Experiment gives CrSb2 (Pnnm, Z = 2, polycrystal, X-ray diffraction) a conventional cell volume of 135.3 Å³. Experiments find that Ca5(PO4)3F (fluorapatite, P63/m, Z = 2, single crystal, flux-grown, near stoichiometric) has a conventional cell volume of 523.2 Å³. Experiment gives GeH16C4I4N2O2 (Pnma, 116 atoms per cell, 150 K, diffraction) a conventional cell volume of 1543 Å³. Experiment gives KLaFeC6N6 (P-31c, Z = 2, 150 K, diffraction) a conventional cell volume of 547.2 Å³.